Crystal	Space group	Case	Theory	Remark	Result	lab value
Ba2Zn	I4/mmm, No. 139	-	r²SCAN+rVV10	-	solar absorption efficiency of a flat surface 43 %; localised surface plasmon Q factor (−ε_1/ε_2) for 633 nm light 0.69; power reflection coefficient at 633 nm 60 %	-
NdRuSi3	I4mm, No. 107	-	PBEsol, at 300 K with vibrations	-	atomic volume at room temperature with phonon contributions (PBEsol) 17.47 Å^3/atom	-
GeC3Si12	I-4m2, No. 119	-	PET-MAD-S 1.6 (machine-learned potential)	-	volume 16.1 Å^3/atom	-
ZrO2	P42/nmc	+2% uniaxial strain along [110]	GGA-PBEsol	-	average electron effective mass 0.74 m₀	-
scheelite-type strontium molybdate	I41/a, No. 88	-	GGA-PBEsol	-	hole effective mass (harmonic mean over directions) 2.442 m₀; Hill shear modulus 33.64 GPa; E_VRH 87.31 GPa; elastic stiffness coefficient c11 120.2 GPa; elastic stiffness coefficient c12 61.89 GPa; elastic stiffness coefficient c13 46.10 GPa	shear modulus = 33 GPa, Young's modulus = 87 GPa, C11 = 115.46 GPa (single crystal), C12 = 62 GPa (ultrasound velocities), C13 = 48 GPa (tetragonal, single crystal, 298 K)
SrPbBi	P63/mmc, No. 194	-	r²SCAN	-	ratio of the second-largest to the largest principal plasma energy 0.55	-
rock-salt calcium selenide	Fm-3m, No. 225	-	GGA-PBE	without LO-TO splitting	highest optical phonon frequency at Γ 170 cm^-1	highest zone-centre phonon = 168 cm⁻¹ (single crystal, infrared reflection)
CrWHS4	P3m1, No. 156	-	r²SCAN+rVV10	-	magnetic moment per atom 0.00 Bohr magnetons per atom	-
SrZrN2	P63/mmc, No. 194	-	HSE	-	calculated smallest direct band-gap energy E_g,dir 1.87 eV	-
MgCdS2	P-4m2, No. 115	(001) in-plane biaxial strain of +3%, no out-of-plane cell relaxation	PET-OMAD-S (machine-learned potential)	-	energy relative to the unstrained structure 15.34 meV atom⁻¹; average of the two in-plane principal stresses (tension taken as positive) 3.283 GPa	-
Al3PAs2	P3m1, No. 156	under biaxial strain of +1% in the (10-10) plane	WC	-	average electron effective mass 0.32 m₀	-
Ta3Ru2W	P4/mmm, No. 123	-	GGA-PBEsol	-	lowest zone-center optical phonon frequency (negative if imaginary) 81.37 cm^-1; phonon resistivity ρ_ph perpendicular to c at room temperature 49.03 μΩ·cm; phonon-induced electrical resistivity in the c direction at room temperature 82.12 μΩ·cm; electron-phonon coupling strength λ 0.972; 300 K electron mean free path 4.030 nm	-
LiCd13Ti6Cl38	P1	-	r²SCAN+U+rVV10	-	formation energy -1.50 eV atom⁻¹	-
Cu2PdO3	Ama2, No. 40	-	r²SCAN	-	density 6.89 g/cc; signed distance to the hull of all other phases (positive above) -1 meV atom⁻¹; cohesive energy (E_coh) 4.13 eV atom⁻¹	-
LiCu3O4	Pm-3n	compare: mixture	PBE against the same mixture	-	PBE energy relative to the mixture of competing phases 23 meV atom⁻¹	-
K3Sc2V3O12	Ia-3d, No. 230	-	r²SCAN	without LO-TO splitting	highest optical phonon frequency at Γ 932 cm^-1	-
Ba3(CN2)Cl4	R-3m, No. 166	-	r²SCAN+rVV10	-	calculated band gap E_g 3.13 eV	-
HfW3Al2C2	P3m1, No. 156	-	GGA-PBEsol	-	bulk resistivity at room temperature 27.9 μΩ·cm	-
Sr2MnGeO6	Fm-3m, No. 225	-	r²SCAN	-	formation energy -2.51 eV atom⁻¹	-
Cu4AuSc5O10	R-3m, No. 166	(10-110)-oriented surface	DD-RSH-CAM, with the vacuum from r²SCAN	-	surface DD-RSH-CAM ionization potential 5.48 eV; depth of the DD-RSH-CAM conduction band minimum below the vacuum level 1.49 eV	-
B2 CoFe	-	-	GGA-PBEsol	-	magnetic moment per atom 2.27 Bohr magnetons per atom	saturation moment per atom = 2.5 μB (0 K)
ε-Ti2N	P42/mnm	-	r²SCAN	-	calculated band gap E_g 0.00 eV	-
MgCd2Te3	I-4m2, No. 119	-	HSE06@PBE	-	calculated direct gap E_g,dir 1.970 eV	-
Rb2HfF6	P-3m1	-	r²SCAN	-	volume 17.1 Å^3/atom	volume = 17.43 Å³/atom (diffraction)
HfO2: polar orthorhombic HfO2 with 1 N and 3 H added, and 1 O removed, in charge state −1, structure dd8f58	-	-	r²SCAN	-	relative energy (starting structure = 0) -0.32 eV	-
MgZrIn2	P4/mmm, No. 123	-	r²SCAN	-	formation energy -0.24 eV atom⁻¹	-
CsAgFeF6	C2/c, No. 15	-	r²SCAN+U	-	largest altermagnetic splitting between spin-up and spin-down bands 0.19 eV; mean altermagnetic band splitting 0.050 eV; energy of the lowest non-altermagnetic order relative to the lowest altermagnetic order 44.0 meV per magnetic atom	-
LiCa2ScO4	I4/mmm	-	HSE	-	calculated band gap E_g 5.27 eV	-
NaInAl2Te4	I422, No. 97	-	r²SCAN	-	electronic part of the relative permittivity (ε_el) 9.27	-
MgIn2Se4	P-1	-	r²SCAN	-	electronic part of the relative permittivity (ε_el) 6.25	-
CaMg2As2	P-3m1, No. 164	under biaxial strain of +1.5% in the (0001) plane	GGA-PBEsol	without LO-TO splitting	highest optical phonon frequency at Γ 270 cm^-1	-
Al2PAs	P-4m2, No. 115	same cell size and shape as Ga2PAs	r²SCAN	-	lowest zone-center optical phonon frequency (negative if imaginary) 93.60 cm^-1	-